Simulation summary

## FeCo2Ir (space group P4/mmm)
DFT-r2SCAN results
bare intraband plasma frequency ħω_p: 6.45 eV
lowest of the three principal unscreened plasma energies: 6.40 eV
position of the lowest plasmon resonance: 20.54 eV
−ε′/ε″ (633 nm): 0.33
total solar absorptance of an opaque surface: 33 %
VLT (10 nm film): 16 %

## C14H8Li2O4 (space group P21/c)
r²SCAN+rVV10 results
distance to the convex hull: 144 meV atom⁻¹
cohesive energy: 5.52 eV per atom
ρ: 1.62 g/cm3

## SrMnP2O7 (space group P21/c), T = 600 K
r²SCAN+U results
frequency at which the normalised accumulated lattice thermal conductivity reaches 50%: 52 1/cm
frequency at which the normalised accumulated lattice thermal conductivity reaches 90%: 150 1/cm

## BaRhSb (space group P21/c)
r²SCAN+rVV10 results
Vzz at the Sb nucleus: 15.5 ×10²¹ V/m²
η of the EFG at Sb: 0.94
modulus of the antimony nuclear quadrupole coupling e²Qq/h: 203 MHz
Sb NQR frequency ν_NQR (highest line): 54.2 MHz

## BN (space group F-43m), S-on-N substitution neighboring a S-on-N substitution (S(N)–S(N))
DFT-r2SCAN results
lowest obtained energy ΔE_min at 3.61 Å defect spacing and charge +2, measured from the closest-pair configuration: -0.15 eV

## Ba2MnNpS6 (space group C2/m)
DFT-r2SCAN results
VB effective density of states at 300 K: 1.5e+19 cm^-3
E(VB) − E(VB−1) in the spin channel of the valence-band maximum: 0.07 eV
depth of the opposite-spin valence-band top below the VBM: 0.24 eV

## galena (PbS) (space group Fm-3m)
HSE06 + SOC results
intrinsic conductivity normalised by the relaxation time τ at 300 K: 0.0060 ×10¹⁸ per Ω m s
intrinsic conductivity normalised by the relaxation time τ at 600 K: 0.27 ×10¹⁸ per Ω m s
intrinsic conductivity normalised by the relaxation time τ at 900 K: 1.2 ×10¹⁸ per Ω m s

## ordered Sn0.5Ge0.5Te, 2D slab, 180°-twisted bilayer, Sn-on-Ge stacking
DFT-PBEsol results
remark: doubtful
E_vac − EF: 4.79 eV

## Y2Ni4Zn5 (space group Fmmm)
DFT-r2SCAN results
Y 4d partial density of states at the Fermi level per eV per Y atom: 0.90
Ni 3d partial density of states at the Fermi level per eV per Ni atom: 0.42
Zn 3d partial density of states at the Fermi level per eV per Zn atom: 0.013

## La2Ni15Ag2 (space group R-3m)
DFT-r2SCAN results
density of states at the Fermi level: 1.08 per eV per atom

## demicheleite-(I) (BiSI) (space group Pnma)
HSE06+D3 results
calculated bandgap energy: 2.43 eV
lab value: band gap = 1.5 eV (powder, room-temperature diffuse reflectance)

## CdHg2Se3 (space group F222)
PET-OMAD-S (machine-learned potential) results
remark: doubtful: it relaxed to a cell whose proportions differ from the given one's by over 8%
formation energy from the elements: -0.06 eV per atom

## Na5MnS4 (space group Pmmn)
DFT-r2SCAN results
shear modulus G: 9.4 GPa
Young's modulus: 25.5 GPa
Poisson ratio (ν): 0.36
ρ: 2.04 g/cm3
bulk modulus of elasticity: 29.9 GPa
elastic anisotropy (universal index): 2.4

## Sc4Pt3Ag (space group R-3m)
Eliashberg theory (on r²SCAN's linear response, with PBEsol's spin-orbit correction) results
linear specific heat coefficient γel (r2SCAN, incl. any SOC correction): 15.90 mJ/(mol K²)
superconducting transition temperature from anisotropic Eliashberg theory in r2SCAN, including any correction for spin-orbit coupling: 1.7 K
total EPC strength: 0.656
isotropic Eliashberg Tc (r2SCAN, SOC-corrected where applicable): 1.4 K
relative width of the superconducting gap distribution on the Fermi surface in r2SCAN, with any spin-orbit coupling correction: 73 %
intrinsic London penetration depth from r²SCAN, with any correction for spin-orbit coupling: 65 nm

## ordered LiHg0.5Cd0.5F3 (space group Cm)
DFT-r2SCAN results
electron mass 14° off the c-axis: 0.47 mₑ
effective electron mass at 14° to the a* axis: 0.50 mₑ
electron effective mass along the b axis: 0.57 mₑ

## ordered InSe0.5S0.5 (space group Pmn21)
SCAN+rVV10 results
mean atomic volume: 25.2 Å^3/atom